Cd3MgS2Se2 (R-3m) | DFT-PBEsol | average volume per atom: 20.6 Å3/atom
GeS4Sc2 (R-3m) | rVV10 | average volume per atom: 23.3 Å3/atom
Hf4Zn2In5 (P2/m) | DFT-r2SCAN | average volume per atom: 20.4 Å3/atom
Sr2TaPt7P3 (I-4m2) | DFT-r2SCAN | average volume per atom: 17.8 Å3/atom
CN2Nb2Zr (I4mm) | DFT-r2SCAN | average volume per atom: 11.4 Å3/atom
Cu3Nb5 (P4/mmm) | PET-OMAD-S (machine-learned potential) | average volume per atom: 15.3 Å3/atom
RhSe (R3m) | DFT-r2SCAN | average volume per atom: 17.9 Å3/atom [lab value: RhSe (P63/mmc): volume 15.95 Å³/atom (diffraction)]
PdSi (palladium monosilicide) (F-43m) | SCAN+rVV10 | average volume per atom: 19.3 Å3/atom [lab value: PdSi (Pnma): volume 14.65 Å³/atom (diffraction)]
CdInF5 (C2/c) | DFT-r2SCAN | average volume per atom: 15.7 Å3/atom
CaH6LuNa (P-6), (11-20) biaxial strain, ε = +0.8% | BEEF-vdW | average volume per atom: 11.2 Å3/atom
Hg5S3Se2 (Cm), +0.8% uniaxial strain along [010] | PET-OMAD-S (machine-learned potential) | average volume per atom: 26.7 Å3/atom
N2PtS2Sr3 (P1) | DFT-r2SCAN | average volume per atom: 24.5 Å3/atom
CuLi3S6U2 (P-1) | DFT-r2SCAN | average volume per atom: 20.5 Å3/atom
LaPtGe2Al (I4mm) | DFT-HSE06 | average volume per atom: 20.1 Å3/atom
HgMg2SSe2 (P3m1) | DFT-PBEsol | average volume per atom: 25.8 Å3/atom
C10H20N6NiO8S2 (P-1), under 2 GPa pressure | r2SCAN+D3(BJ) | average volume per atom: 8.3 Å3/atom [lab value: C10H20N6NiO8S2 (P-1) at ambient pressure: volume 9.36 Å³/atom (293 K, diffraction)]
CoCrPt2 (P4/mmm), (001) biaxial strain, ε = +1.5% | HSE12s (remark: doubtful: it relaxed to a cell whose proportions differ from the given one's by over 8%) | average volume per atom: 14.9 Å3/atom [lab value: unstrained CoCrPt2 (P4/mmm): volume 13.66 Å³/atom (diffraction)]
Br8Ga2In (C2/m) | r2SCAN+rVV10 | average volume per atom: 32.5 Å3/atom
F5MnRb2 (P4/mmm) | r2SCAN+U | average volume per atom: 18.9 Å3/atom
GeSi5W10 (I422) | DFT-r2SCAN | average volume per atom: 14.4 Å3/atom
LaCrN2H (P4/mmm) | DFT-r2SCAN | average volume per atom: 10.9 Å3/atom
C3GeSn4 (Cm) | DFT-r2SCAN | average volume per atom: 19.2 Å3/atom
Zn(OH)F (zinc hydroxyfluoride) (Pnma) | DFT-r2SCAN | average volume per atom: 9.3 Å3/atom [lab value: volume 9.38 Å³/atom (diffraction)]
LuRbTe2 (P63/mmc) | r2SCAN+rVV10 | average volume per atom: 35.4 Å3/atom